Calculated properties

| compound | space group | case | theory | result | experimental value |
|---|---|---|---|---|---|
| Ti-Pd-Al compound Ti$_3$Pd$_2$Al$_3$ | Immm, orthorhombic | - | r2SCAN | resistivity × MFP, worst axis 37.0 ×10⁻¹⁶ Ω m²; transport spin polarisation 1 % | - |
| Sn$_2$(SO$_4$)$_3$ | P$\bar{1}$, triclinic | - | r2SCAN | shear modulus 22.9 GPa; elastic modulus 55.5 GPa; Poisson coefficient 0.21; ρ 3.76 g/cm3; incompressibility K 31.1 GPa; universal anisotropy 0.95 | - |
| La$_2$Pt$_4$CuGe$_3$ (lanthanum platinum copper germanide) | P$\bar{4}$m2, tetragonal | - | r2SCAN | ε$_1$ at 633 nm 0.99; dielectric loss factor ε″ at 633 nm wavelength 14 | - |
| TeO2 | Pmc21 | electrons | r²SCAN+SOC | Seebeck coefficient α for a doping density of 1e+18/cm³ at 600 K -709 μV/K; Seebeck coefficient α for a doping density of 1e+19/cm³ at 600 K -511 μV/K; Seebeck coefficient α for a doping density of 1e+20/cm³ at 600 K -315 μV/K; Seebeck coefficient α for a doping density of 1e+21/cm³ at 600 K -137 μV/K | - |
| gamma-H$_4$NBr | P4/nmm, tetragonal | uniaxial [100] strain of +1.5% | rVV10 | lowest zone-centre optic mode frequency (negative when imaginary) 73.16 1/cm | - |
| ZnAu$_2$F$_8$ (zinc gold fluoride) | P2$_1$/c, monoclinic | - | r2SCAN | electronic dielectric constant 2.85; lattice contribution to the static dielectric constant 2.26; refraction index 1.69; Δn 0.232; sub-gap reflectivity R 0.066; α$_e$ 14.0 Å³ per formula unit | - |
| Rb$_2$Te$_2$ (rubidium telluride) | P$\bar{6}$2m, hexagonal | - | r²SCAN+rVV10 | Rb 4p orbital occupancy per atom 6.0; Rb 4p-band center vs. VBM (occupied states) -11.15 eV; Te 5s orbital occupancy per atom 1.8; Te 5s-band center vs. VBM (occupied states) -10.10 eV; Te 5p orbital occupancy per atom 4.8; Te 5p-band center vs. VBM (occupied states) -1.48 eV | - |
| β-Mn$_2$V$_2$O$_7$ | C2/m, monoclinic | ε$_{biax}$ = -0.8% in the (001) plane | r2SCAN | highest spin magnetic moment among all atomic sites 4.139 μ_B; strain energy E$_s$ 0.597 meV per atom; mean in-plane stress (negative in compression) -0.975 GPa | unstrained Mn2V2O7 (alpha, triclinic, P-1): ordered moment = 5.19 μB (single crystal, for Mn, 4 K, single-crystal neutron diffraction refinement) |